- ZrNi2Ga (Fm-3m), on the lattice of TiNi2Ga: DFT (PBEsol) c$_{44}$ 43.63 GPa, largest single-site spin moment (m$_{max}$) 0.000 Bohr magnetons, Poisson's ratio (Voigt–Reuss–Hill average) 0.424, longitudinal acoustic velocity (polycrystalline average) 5.958 km s⁻¹, transverse sound velocity v$_t$ of the polycrystalline aggregate 2.168 km s⁻¹, Θ$_D$ (elastic) 317.9 K [measured: unstrained ZrNi2Ga (cubic L2_1 Heusler, Fm-3m): Debye temperature = 300 K (calorimetric, low-temperature specific heat in field above Hc2)]